The measured electron affinity of chlorine (Cl) is 349 kJ/mol.

Tables give the electron affinity of bismuth (Bi) as 91 kJ/mol.

The electron affinity of nitrogen (N) is not positive, as its atom forms no stable anion.

The electron affinity of the indium (In) atom is 37 kJ/mol.

For uranium (U), the electron affinity is 30 kJ/mol.

The measured electron affinity of rhodium (Rh) is 110 kJ/mol.